Simulation summary

- TiSi$_{2}$N$_{4}$ (space group C2/m): r2SCAN net magnetic moment 0.00 μB/atom
- NbCo4Pt (space group F-43m): WC net magnetic moment 0.72 μB/atom
- YFeRhSi2 (space group P4/nmm): r2SCAN net magnetic moment 0.00 μB/atom
- Cr$_{2}$MoAu$_{12}$ (space group I4/m): r2SCAN net magnetic moment 0.68 μB/atom
- Zr$_{5}$Fe$_{4}$Rh (space group P4/mmm), (110)-oriented surface, 4.5 Å thick film: HSE06 net magnetic moment 0.45 μB/atom
- RbPuTiBr$_{6}$ (space group C2/c): r2SCAN+U net magnetic moment 0.78 μB/atom
- Sr7Cu16GaO24 (space group P1): r2SCAN+U net magnetic moment 0.00 μB/atom
- Ba$_{3}$Ta$_{2}$MoO$_{9}$ (space group P-3m1): r2SCAN+U net magnetic moment 0.13 μB/atom
- Ca3NiMnO6 (space group R-3c), -3.6% biaxial strain in the (11-20) plane, other dimensions held: r2SCAN (remark: not the ground state) net magnetic moment 0.45 μB/atom
- MnNiF6 (space group R-3), (11-20) surface, 9.9 Å film: r2SCAN+rVV10 net magnetic moment 0.62 μB/atom
- CsLuCdTe$_{3}$ (space group Cmcm): r2SCAN net magnetic moment 0.00 μB/atom
- cobalt (Co), (0001) slab, ca. 10 Å thick: LDA net magnetic moment 1.60 μB/atom
- ZrFeRuSn (space group F-43m): r2SCAN net magnetic moment 0.00 μB/atom
- AgMnF6 (space group P-1): r2SCAN+U net magnetic moment 0.25 μB/atom
- SrCoAsO$_{6}$ (space group P312): PBEsol net magnetic moment 0.22 μB/atom
- Ga$_{2}$GeTe$_{4}$ (space group P2$_{1}$/m): r2SCAN+rVV10 net magnetic moment 0.00 μB/atom
- FeNi$_{4}$ (space group Immm): r2SCAN net magnetic moment 1.16 μB/atom; vs lab value: Fe0.2Ni0.8 (alloy, Fm-3m): saturation moment per atom = 1.06 μB (magnetization below 5 K)
- Mg$_{3}$In$_{2}$Se$_{6}$ (space group R-3m): r2SCAN+rVV10 net magnetic moment 0.00 μB/atom
- Fe$_{2}$Co (space group P-3m1), -2.4% (0001) biaxial strain: PBEsol+SOC net magnetic moment 2.23 μB/atom
- LaYFe2C4 (space group P1), 2 + 2 superlattice: PBEsol (remark: doubtful) net magnetic moment 0.09 μB/atom
- VTeS (space group R-3m): r2SCAN+rVV10 net magnetic moment 0.00 μB/atom
- FeNi$_{4}$Zn$_{3}$ (space group P4/mmm): r2SCAN (remark: the magnetic order is undecided) net magnetic moment 0.00 μB/atom
- vanadium-gallium (V$_{3}$Ga) (space group Pm-3n), at the lattice parameters of Nb$_{3}$Ga: HSE06 net magnetic moment 1.02 μB/atom
- TiNbV (space group P4/nmm): r2SCAN net magnetic moment 0.00 μB/atom